Calculated properties

crystal, symmetry, system, theory, remark, calculated bandgap [eV], experimental value
Bi3MgZn2O8, "P-1, triclinic", -, hybrid DFT (HSE06), -, 0.00, -
ErCrO3, "Pnma, orthorhombic", -, r2SCAN+U+rVV10, 4f levels left out, 3.01, "optical gap = 3.28 eV (from a Tauc plot for a direct gap, at an unstated temperature, by diffuse reflectance, on a powder)"
Ba2BiBr, "R-3m, rhombohedral", -3% (0001) biaxial strain, TASK, -, 1.82, -
eta-Ti3N2, "R-3m, rhombohedral", under 15 GPa, DFT-LDA, -, 0.00, -